- SrAg2AsS4 (No. 23): r2SCAN d ln μ/d ln V of the magnetic moment μ 1.01, bulk modulus B 41.5 GPa
- monostrontium ruthenate (No. 65): r2SCAN d ln μ/d ln V of the magnetic moment μ 2.45, bulk modulus B 153 GPa [measured: SrRuO3 (orthorhombic perovskite, Pnma): bulk modulus = 192 GPa (powder, 300 K, high-pressure XRD equation of state)]
- TaNi4Pd (F-43m): r2SCAN d ln μ/d ln V of the magnetic moment μ 5.73, bulk modulus B 241 GPa
- ordered Hf0.2Ti0.8Mn (No. 123): r2SCAN d ln μ/d ln V of the magnetic moment μ 2.80, bulk modulus B 78.2 GPa
- Bi12NiO20 (C2): r2SCAN+U d ln μ/d ln V of the magnetic moment μ 0.06, bulk modulus B 49.3 GPa
- Y5Zn2Te (No. 140): r2SCAN d ln μ/d ln V of the magnetic moment μ 1.47, bulk modulus B 56.1 GPa
- In4SbS8 (No. 8): r2SCAN+rVV10 d ln μ/d ln V of the magnetic moment μ 0.13, bulk modulus B 27.3 GPa
- ScTa3Ru4 (Pmmm): r2SCAN d ln μ/d ln V of the magnetic moment μ 9.35, bulk modulus B 230 GPa
- La10Sn3Bi3 (No. 189): r2SCAN d ln μ/d ln V of the magnetic moment μ 0.90, bulk modulus B 49.1 GPa
- Zr3VRu4 (No. 123): r2SCAN d ln μ/d ln V of the magnetic moment μ 1.93, bulk modulus B 200 GPa
- Pt2CoGa (No. 139): r2SCAN d ln μ/d ln V of the magnetic moment μ 0.53, bulk modulus B 212 GPa
- V2WP3 (No. 26): r2SCAN d ln μ/d ln V of the magnetic moment μ 14.5, bulk modulus B 171 GPa
- Ca8La (No. 139): r2SCAN d ln μ/d ln V of the magnetic moment μ 0.47, bulk modulus B 18.6 GPa
- Ti6Sb2S (No. 189): r2SCAN d ln μ/d ln V of the magnetic moment μ 3.23, bulk modulus B 131 GPa
- Ba8MgIn2 (No. 12): r2SCAN d ln μ/d ln V of the magnetic moment μ 3.74, bulk modulus B 12.0 GPa
- MoPt9Al2 (P4/mmm): r2SCAN d ln μ/d ln V of the magnetic moment μ 1.10, bulk modulus B 254 GPa
- Sc7Cu2Te2 (Imm2): r2SCAN d ln μ/d ln V of the magnetic moment μ 1.41, bulk modulus B 73.8 GPa
- LaMn6As4 (P-6m2): r2SCAN d ln μ/d ln V of the magnetic moment μ 0.60, bulk modulus B 71.8 GPa
- Tb2Tl (Pmmn): r2SCAN (remark: 4f moments left out) d ln μ/d ln V of the magnetic moment μ 0.17, bulk modulus B 57.4 GPa
- La9Sn3N2 (No. 164): r2SCAN d ln μ/d ln V of the magnetic moment μ 3.00, bulk modulus B 53.6 GPa
- MnCo10B3 (Fm-3m): r2SCAN d ln μ/d ln V of the magnetic moment μ 1.20, bulk modulus B 206 GPa
- CrCuAl2 (No. 123): r2SCAN d ln μ/d ln V of the magnetic moment μ 1.57, bulk modulus B 108 GPa
- Nb4FeRu5 (No. 12): r2SCAN d ln μ/d ln V of the magnetic moment μ 2.39, bulk modulus B 235 GPa
- V3Al (Pm-3n): r2SCAN d ln μ/d ln V of the magnetic moment μ 3.13, bulk modulus B 128 GPa